Formula, Space group, System, Theory, Remark, Result, experiment
huanzalaite (MgWO₄), -, Ce(Mg) defect, r2SCAN with HSE06 band edges, further charges may be stable, (2+/+) level relative to the valence band maximum 2.94 eV; (2+/+) level's depth below the conduction band minimum 1.90 eV; (+/0) level relative to the valence band maximum 4.27 eV; (+/0) level's depth below the conduction band minimum 0.57 eV, -
cubic zirconium zinc oxide Zr₃Zn₂O, "P4₁32, cubic", -, r2SCAN, -, compression modulus 134 GPa, -
triclinic gadolinium oxide Gd₂O₃, "P1̄, triclinic", -, r2SCAN, -, shear modulus 56 GPa; Young's modulus 148 GPa, "Gd2O3 (C2/m): shear modulus = 58.8 GPa (polycrystal, room-temperature moduli extrapolated linearly to zero porosity); Gd2O3 (phase not stated): Young's modulus = 124 GPa (ceramic, containing about 2% Tb, sintered at 1500 C)"
orthorhombic Ba₄As₄Se₁₁, "Pnnm, orthorhombic", -, r2SCAN+rVV10, -, shear modulus 11 GPa; Young's modulus 30 GPa, -
ScMnInBi3, P2, -, r2SCAN+rVV10, -, site magnetic moment (max.) 4.19 μ_B; μ0M 0.29 T; magnitude of the spin polarization at the Fermi level 15 %; FM stabilisation energy against the most favourable competing order 12 meV per magnetic atom, -
tetragonal chromium hydride CrH₂(110) slab, "I4/mmm, tetragonal", "2 H termination above Cr and, on the other side, Cr termination above 2 H", r2SCAN, -, "mean surface energy γ 1.81 J/m2; average of the principal surface stresses (mean of both faces, tension positive) 1.3 N/m", -
ScNiC2, Amm2, -, r2SCAN, -, density of states within about 0.2 eV of the Fermi energy 0.305 states/eV per atom; mean Fermi velocity ⟨vF⟩ 3.352 10⁵ m/s; orientationally averaged unscreened plasma frequency 3.101 eV; ⟨ρλ⟩ (orientational average) 20.41 10⁻¹⁶ Ω m², -
monoclinic yttrium molybdenum nitride YMoN₃, "C2/c, monoclinic", conduction electrons, r2SCAN with spin–orbit coupling, -, S at carrier concentration 1e+18 cm⁻³ and T = 600 K -748 uV/K; S at carrier concentration 1e+19 cm⁻³ and T = 600 K -550 uV/K; S at carrier concentration 1e+20 cm⁻³ and T = 600 K -354 uV/K; S at carrier concentration 1e+21 cm⁻³ and T = 600 K -170 uV/K, -
CsPu3O9, P-1, -, r2SCAN+U, -, volume per atom 17.2 Å³/atom, -
Sm2Mo4O15, P-1, -, r2SCAN, -, B 61.4 GPa, -
cubic rubidium cobalt fluoride Rb₂CoF₆, "Fm3̄m, cubic", -, r2SCAN+U, -, Vzz at the Rb nucleus 0.33 ×10²¹ V/m²; EFG asymmetry (Rb) 0.00; Rb quadrupolar coupling constant CQ (absolute value) 1.05 MHz; position of the highest-frequency peak in the rubidium NQR spectrum 0.525 MHz; Vzz at the Co nucleus 14.7 ×10²¹ V/m²; EFG asymmetry (Co) 0.00, -
alpha-cristobalite SiO₂, "P4₁2₁2, tetragonal", -, r2SCAN, -, hole polaron coupling constant α 3.6; Fröhlich coupling constant αe 1.7, -
orthorhombic Nb₂SiS₁₀, "P2₁2₁2, orthorhombic", -, r2SCAN+rVV10, -, linear pressure coefficient of Eg -49.3 meV/GPa; calculated V(dE_g/dV) 0.66 eV; calculated dE_g^dir/d ln V 0.52 eV; volume scaling exponent of the magnetic moment 0.31; B 13.3 GPa, -
tetragonal intermetallic HfZrNbAu, "P4mm, tetragonal", -, r2SCAN, -, D(EF) 0.91 per eV per atom, -
orthorhombic barium strontium ruthenium oxide BaSr₂RuO₅, "Immm, orthorhombic", -, r2SCAN, -, shear modulus 59.0 GPa; Young's modulus 152 GPa; Poisson coefficient 0.29; calculated density 5.99 g/cm³; B 117 GPa; universal elastic anisotropy index 0.96, -
monoclinic Zr₂SiO₆, "C2/c, monoclinic", -, r2SCAN, -, calculated band gap 4.37 eV, -
amorphous Ge19Se43Te38, -, -, r2SCAN with HSE06's shift, "a learned potential made the glass; this method failed a lab check: Tauc gap, between like materials", calculated optical band gap Eg from the Tauc plot 1.05 eV, -
orthorhombic Ti₃PdPt₂In₂Al, "Amm2, orthorhombic", -, r2SCAN, -, compression modulus 150 GPa, -
monoclinic bismuth tin fluoride BiSnF₇, "P2₁/c, monoclinic", -, r2SCAN, -, elastic constant C44 50.1 GPa; elastic constant C55 39.0 GPa; elastic constant C66 29.9 GPa; elastic constant C15 17.1 GPa; elastic constant C25 -13.0 GPa; elastic constant C35 -0.1 GPa, -
orthorhombic zirconium cobalt silicide Zr₂Co₂Si, "Cmmm, orthorhombic", -, r2SCAN, -, antiferromagnetic-to-paramagnetic transition temperature 452 K; magnetic transition temperature from mean-field theory (MFT) 600 K; TCW 171 K, -
AgScTe2, R3m, -, r2SCAN, -, ordinary refractive index 3.331; nc 3.152, -
InAlN2, Pmc21, Mn on In's site, r2SCAN with HSE06 band edges, -, (2+/+) level relative to the valence band maximum 0.66 eV; (2+/+) level's depth below the conduction band minimum 1.84 eV, -
orthorhombic strontium silver aluminum selenide SrAg₂AlSe₄, "I222, orthorhombic", -, r2SCAN+rVV10, -, unscreened Drude plasma frequency ħω_p 2.15 eV; smallest principal value of unscreened ħω_p 1.91 eV; energy of the lowest plasmon mode 15.06 eV; solar energy absorption of an opaque layer 76 %; fraction of daylight transmitted by a 10-nm-thick film 78 %; energy width ΔE of the hyperbolic window 0.00 eV, -
tetragonal ErNiBC, "P4/nmm, tetragonal", -, r2SCAN, -, shear modulus 99.3 GPa; Young's modulus 251 GPa; Poisson coefficient 0.26; calculated density 8.82 g/cm³; B 176 GPa; universal elastic anisotropy index 0.24, -
Ca3Cu2Sb3, Cmcm, -, r2SCAN, -, volume per atom 24.4 Å³/atom, -
rhombohedral NaLa₃Al₆Th₄Si₆O₁₀, "R3m, rhombohedral", -, r2SCAN, -, volume per atom 18.2 Å³/atom, -
tetragonal Cs₂VBr₄I₂, "I4/mmm, tetragonal", -, r2SCAN, "doubtful: the cells may be in different spin or electronic states, so their differences needn't come from the stated change", magnetic moment per atom 0.11 μB/atom, -
HoMnGe, Pnma, -, r2SCAN, -, plasma frequency 1.94 eV; root-mean-square Fermi velocity 1.81 ×10⁵ m/s; interconnect figure of merit ρλ 25.2 ×10⁻¹⁶ Ω m²; lowest Drude plasma frequency 1.79 eV; highest plasma frequency ωp in any direction 2.14 eV; product of bulk resistivity and mean free path (ρ0λ) along the optimal axis 20.2 ×10⁻¹⁶ Ω m², -
tetragonal LiZnPO₄, "I4̄, tetragonal", "uniaxial strain ∥ [100]: +1%, transverse dimensions constant", PBEsol, -, lowest optical phonon frequency at Γ (imaginary shown as negative) 166.1 cm-1; direction-averaged optical dielectric constant 2.741; n∞ (orientational average) 1.655, -
Suzuki phase Na₆CdCl₈, -, In(Cd) defect, r2SCAN with HSE06 band edges, further charges may be stable, (+/−) level relative to the valence band maximum 3.80 eV; (+/−) level's depth below the conduction band minimum 1.80 eV, -
monoclinic lithium barium antimonide Li₃BaSb₂, "C2/m, monoclinic", -, r2SCAN+rVV10, -, E_above_hull 18 meV per atom; crystal binding energy relative to isolated atoms 3.03 eV atom⁻¹; calculated density 4.33 g/cm³; heat of formation with spin-orbit effects included -0.917 eV atom⁻¹, -
orthorhombic TlHIBr, "Ima2, orthorhombic", -, r2SCAN, -, calculated density 5.445 g/cm³; mean NN distance 2.183 Å; lattice parameter along the a axis 8.191 Å; lattice parameter b 7.813 Å; unit-cell edge length c 7.857 Å; average distance between each Br atom and its closest neighbour 1.574 Å, -